[DFT (r2SCAN)] Y6Pt13Ga4 in #229: states at the Fermi level per eV per atom of its element (Y 4d) = 0.40, states at the Fermi level per eV per atom of its element (Pt 5d) = 0.11, states at the Fermi level per eV per atom of its element (Ga 4s) = 0.027, states at the Fermi level per eV per atom of its element (Ga 4p) = 0.27
[r²SCAN with HSE06 band edges] palladium monoselenide in #135, P_Se, Wyckoff site 8g, x = 0.4, y = 0.9, z = 0.25, growth conditions minimizing the defect's E_form (remark: further charges may be stable): formation energy with Fermi level in mid gap = 1.04 eV
[DFT (r2SCAN)] Ba5Mg2 in Ibam, (021) surface, ending in Ba over Ba and BaMg2: work function = 2.4 eV
[r²SCAN+rVV10] FrPbSb in #12: states at Fermi level with spin-orbit coupling = 0.13 per eV per atom
[HSE06+D3(BJ)] Hf2SnS2Se4 in P3m1, +2% uniaxial strain along [11-20]: calculated smallest direct gap = 1.980 eV, energy relative to the unstrained cell = 3.512 meV/atom, uniaxial stress, positive in tension = 2.394 GPa
[r²SCAN+U] Sr2FeOsO6 in #225: electrons per atom (filled shells, Fe 3d) = 5.7, band centre from the valence band top (filled shells, Fe 3d) = -6.94 eV, electrons per atom (filled shells, Os 5d) = 5.3, band centre from the valence band top (filled shells, Os 5d) = -5.06 eV, electrons per atom (filled shells, O 2p) = 5.1, band centre from the valence band top (filled shells, O 2p) = -4.13 eV
[r²SCAN+rVV10] TlCuRuCl6 in P21: electron mass (at 2° from [101]) = 8.6 m_e, electron mass (along b) = 13 m_e, electron mass (at 2° from [10−1]) = 45 m_e
[revPBE+D3] BaHo2ZnO5 in #62: lattice constant a = 12.292 Å, lattice constant b = 5.695 Å, lattice constant c = 7.047 Å [lab value: a = 12.348, b = 5.715, c = 7.074 Å (diffraction, on the paper's own axes)]
[r²SCAN+U] K2Mn(SO4)2·4H2O in #2: energy above hull = 1 meV/atom, density = 2.33 g/cm³ [lab value: K2Mn(SO4)2(H2O)4 (C2/m): density = 2.234 g/cm³ (single crystal, 293 K)]
[r²SCAN+rVV10 with HSE06 band edges] Ag3NbSe2S2 in #35, N_S, defect formation energy minimized over growth conditions (remark: further charges may be stable): formation energy with Fermi level at valence band top (charge +1) = 3.50 eV, formation energy with Fermi level at valence band top (charge -1) = 3.96 eV
[MACE-MPA-0 (machine-learned potential)] CoRu2Ni3GeSi5 in #99: bulk modulus = 171 GPa
[MS-B86bl] Nb3MoAl2B2 in #156: volume = 15 Å³ per atom
[PET-OMat-S (machine-learned potential)] Tl3TaS4 in I-43m: lowest optical phonon at the zone centre (negative if imaginary) = 16.89 cm⁻¹
[r²SCAN+U] MnSc2SnO6 in #146: shear modulus = 73.0 GPa, Young's modulus = 192 GPa, Poisson ratio = 0.32, density = 5.02 g/cm³, hydrostatic bulk modulus = 173 GPa, universal anisotropy index = 0.14
[r²SCAN+rVV10] Tl3AsPo3 in R3m: resistivity times mean free path along worst axis = 688 ×10⁻¹⁶ Ω m²
[r²SCAN+rVV10] amorphous Zn0.32Al0.25In0.25Zr0.18Ox (remark: a learned potential made the glass): electronic dielectric constant = 3.89, static dielectric constant = 15.4
[DFT (r2SCAN)] BaCu4TiO(PO4)4 in #90: vibrational free energy (50 K) = 86 meV/atom, vibrational free energy (100 K) = 84 meV/atom, vibrational free energy (200 K) = 76 meV/atom, vibrational free energy (298 K) = 61 meV/atom, vibrational free energy (600 K) = -17 meV/atom, vibrational free energy (1000 K) = -173 meV/atom
[DFT (r2SCAN)] gadolinium digermanate in #12: mean spins with what they induce (Gd) = 7 μB
[DFT (PBEsol)] AuCu3-type YSn3 in #221: bulk modulus = 65 GPa
[r²SCAN with spin–orbit coupling] cubic zirconium pyrovanadate in #205, conduction-band electrons: Seebeck coefficient at 300 K (doping 1e+18 per cm³) = -579 μV/K, Seebeck coefficient at 300 K (doping 1e+19 per cm³) = -382 μV/K, Seebeck coefficient at 300 K (doping 1e+20 per cm³) = -194 μV/K, Seebeck coefficient at 300 K (doping 1e+21 per cm³) = -62 μV/K
[DFT (r2SCAN)] Hf6CoP2 in #189: plasma frequency = 3.58 eV, rms Fermi velocity = 3.94 ×10⁵ m/s, resistivity times mean free path = 15.3 ×10⁻¹⁶ Ω m², lowest plasma frequency = 2.13 eV, highest plasma frequency = 5.42 eV, resistivity times mean free path along best axis = 6.86 ×10⁻¹⁶ Ω m²
[DFT (r2SCAN)] CuVTe2 in P21/m: Curie temperature = 302 K, mean field temperature = 630 K, Curie Weiss temperature = 630 K, magnon bandwidth = 279 meV
[DFT (r2SCAN)] dicesium oxalate in #14: mean Bader basin volume (Cs) = 35.9 Å³, mean Bader basin volume (C) = 4.7 Å³, mean Bader basin volume (O) = 18.4 Å³
[mBEEF] Nb2MoWS10 in #115 (remark: doubtful: it includes the strain energy of another functional's geometry): energy of formation = -0.4 eV per atom
[DFT (r2SCAN)] Na2LiGaAs2 in #64, (130) surface, Na termination above As, Na, LiGa, As, Na and As, from the bulk band edges: surface electron affinity = 1.9 eV
[r²SCAN+rVV10] K2InP2S7 in #12: electrons per atom (filled shells, S 3p) = 4.6, band centre from the valence band top (filled shells, S 3p) = -2.15 eV
[DFT (r2SCAN)] La9Rh4Ir2 in #165: states at Fermi level with spin-orbit coupling = 0.50 per eV per atom, cohesive energy with spin-orbit coupling = 5.25 eV/atom
[DFT (r2SCAN)] Cu3Ag in #12: resistivity times mean free path along worst axis = 7.90 ×10⁻¹⁶ Ω m²
[r²SCAN+U shifted to the HSE06 gap] NaPuVF6 in P-31c: calculated onset above band gap = 0.06 eV, onset of direct absorption at 10 per μm = 2.85 eV, direct absorption at 589 nm = 0.00 per μm, efficiency of an ideal solar cell 0.5 μm thick by direct absorption = 5.9 %
[r²SCAN with HSE06 band edges] BiSnSbO6 in #149, Ni_Sn (remark: further charges may be stable): zero phonon line (electron capture at charge -1) = 2.07 eV, relaxation energy (electron capture at charge -1) = 1.03 eV, mean phonon energy (electron capture at charge -1) = 61 meV, lower bound on the Huang Rhys factor (electron capture at charge -1) = 16.9, classical barrier to nonradiative capture (electron capture at charge -1) = 0.26 eV, emission peak if radiative (electron capture at charge -1) = 1.04 eV
[hybrid DFT (HSE06)] Ti4C2SSe in #187, (11-20) surface, 8.0-Å-thick slab: density of states within about 0.2 eV of the Fermi level = 0.310 states/eV per atom
[DFT (r2SCAN)] Pd8GeSb2 in #71: calculated band gap with spin-orbit coupling = 0.00 eV